Calculated properties

Experimentally, FeV (Pm-3m) has a = 2.91 Å (295 K, experimental value quoted from the Pearson database). DFT-r2SCAN predicts that B2 FeV (remark: doubtful) has a unit-cell edge length a of 2.934 angstrom, a mass density of 7.022 g/cc, an average nearest-neighbor distance of 2.541 angstrom and an average distance between Fe and its 8 nearest neighbours of 2.541 angstrom.

DFT-r2SCAN predicts that cubic Cr2GaSe4 (Fd-3m) has a gallium site moment of 0.07 μB, a chromium site moment of 3.20 μB and a selenium site moment of -0.08 μB.